Calculations on NaOsO3 (space group Pnma, no. 62) with vdW-DF3-opt2 yield a bulk modulus of 161 GPa. Experimentally, NaOsO3 (Pnma) has a bulk modulus of 152 GPa (orthorhombic perovskite, synchrotron XRD compression to 41 GPa).
Calculations on PrZn3P3 (space group P63/mmc) with HSE06 (remark: 4f levels left out) yield a theoretical band gap of 0.46 eV.
With r²SCAN+rVV10, we obtain for C5H5ON3 (space group P-1) a field gradient Vzz (O) of -13.7 ×10²¹ V/m², a field gradient's asymmetry (O) of 0.48, a quadrupole coupling size (O) of 8.47 MHz and a highest NQR line (O) of 2.44 MHz.
Calculations on SrSc4Cu5 (space group P4/mmm) with r²SCAN yield a field gradient Vzz (Sr) of -10.3 ×10²¹ V/m², a field gradient's asymmetry (Sr) of 0.00, a quadrupole coupling size (Sr) of 76.1 MHz and a highest NQR line (Sr) of 12.7 MHz.
With DD-RSH-CAM, we obtain for a missing Se atom in AgMg2InSe4 (space group Cm, no. 8) (Wyckoff site 2a, x = 0.41, y = 0, z = 0.78) (remark: further charges may be stable) a transition level above valence band (+2/0) of 0.62 eV and a transition level below conduction band (+2/0) of 1.17 eV.
Calculations on Mo2Cr3Fe (space group R-3m, no. 166) with HSE06 yield a theoretical band gap of 0.00 eV.
Calculations on Rb6ZnCl8 (space group R-3) with r²SCAN+rVV10 yield an electron mass (in the ab plane) of 0.59 m_e and an electron mass (along c) of 0.53 m_e.
Calculations on free carriers (electrons) in Sc4Ti3O12 (space group P1, no. 1) with r²SCAN + SOC yield a highest power factor over relaxation time (300 K) of 6.6 ×10¹⁰ W/(m K² s), a highest power factor over relaxation time (600 K) of 9.1 ×10¹⁰ W/(m K² s) and a highest power factor over relaxation time (900 K) of 9.4 ×10¹⁰ W/(m K² s).
With HSE06, we obtain for HfF4 (space group P21/c, no. 14) a theoretical least direct gap of 8.75 eV, a theoretical band gap with spin-orbit coupling of 8.68 eV and a theoretical least direct gap with spin-orbit coupling of 8.72 eV.
With HSE06, we obtain for a missing Ge atom in Dy3CuGeSe7 (space group P63, no. 173) (remark: 4f levels left out) a transition level above valence band (-2/-4) of 1.48 eV and a transition level below conduction band (-2/-4) of 0.56 eV.
Calculations on SnHSe2 (space group Pm, no. 6) with HSE06 yield a theoretical least direct gap of 0.89 eV, a theoretical band gap with spin-orbit coupling of 0.41 eV and a theoretical least direct gap with spin-orbit coupling of 0.88 eV.
With HSE06, we obtain for O in place of As at the interface of NiAl(001) on GaAs(001) (1.56×10¹⁴ per cm²) (remark: an idealized interface; the same calculation in r2SCAN failed its lab check on Si and Ge) an energy relative to the main interface site (in place of As, in the interior of GaAs) of 2.05 eV, an energy relative to the main interface site (in place of As, in the third atomic layer of GaAs) of 0.75 eV and an energy relative to the main interface site (in place of As, in the first atomic layer of GaAs) of 0.00 eV.
With r²SCAN+rVV10 shifted to the HSE06 gap, we obtain for RbPuGe2Cl8 (space group P-1) a refractive index at long wavelengths of 1.77, an electronic permittivity of 3.12, a refractive index at 589 nm of 1.80, a birefringence at long wavelengths of 0.091, a birefringence at 589 nm of 0.103 and a Abbe number of 34.
With HSE06 + SOC, we obtain for electrons in PbTaF7 (space group P21/m) a highest power factor over relaxation time (300 K) of 6.6 ×10¹⁰ W/(m K² s), a highest power factor over relaxation time (600 K) of 13 ×10¹⁰ W/(m K² s) and a highest power factor over relaxation time (900 K) of 15 ×10¹⁰ W/(m K² s).
With r²SCAN, we obtain for Pd6BiTe (space group P4/mmm, no. 123) a states at the Fermi level of 0.86 per eV per atom.
Calculations on CaBi2FeO6 (space group R3) with r²SCAN+U and HSE06 yield a strongest infrared line of 283 cm-1, a strongest infrared line's intensity of 3253 km/mol, a total infrared intensity of 10561 km/mol and a highest polar longitudinal frequency of 565 cm-1.
With PET-OMat-S (machine-learned potential), we obtain for Ba4CuAuSb2 (space group P4/mmm, no. 123) a volume of 35.9 Å³/atom.
Calculations on electrons in Ag8SF6 (space group R-3) with HSE06 + SOC yield a Seebeck coefficient at 900 K (doping 1e+18 per cm³) of -510 μV/K, a Seebeck coefficient at 900 K (doping 1e+19 per cm³) of -324 μV/K and a Seebeck coefficient at 900 K (doping 1e+20 per cm³) of -146 μV/K.
With r²SCAN, we obtain for Cu6Sn (space group R-3m, no. 166) ((10-10) biaxial strain, ε = +0.75%) a volume of 13.0 Å³/atom.
With r²SCAN+rVV10, we obtain for Ba3GeO (space group Pnma, no. 62) a bulk modulus of 42 GPa.
With r²SCAN+D3(BJ)-ATM, we obtain for CaAg4P2 (space group Cmmm, no. 65) a formation energy of -0.36 eV/atom.
With r²SCAN+D3(BJ), we obtain for a two-dimensional crystal of TiSn3S2Se6 (space group Cm, no. 8) (thickness 1 layer) a cleavage energy of 0.31 J/m2.
With r²SCAN, we obtain for Zn3(BO3)(PO4) (space group Cm, no. 8) a mean linear thermal expansion at 300 K of 6.2 ppm/K, a mean linear thermal expansion from 300 to 1000 K of 7.5 ppm/K, a fully quasi harmonic thermal expansion at 300 K of 6.4 ppm/K, a mean Gruneisen parameter at 300 K of 0.74, a thermal pressure at 300 K of 1.9 MPa/K and a zero point swelling of 0.73 % of volume.
With PET-OMAD-S (machine-learned potential), we obtain for Pt4In7Sn (space group P-43m, no. 215) a transverse speed of sound in a polycrystal of 1.566 km/s and an elastic Debye temperature of 188.8 K.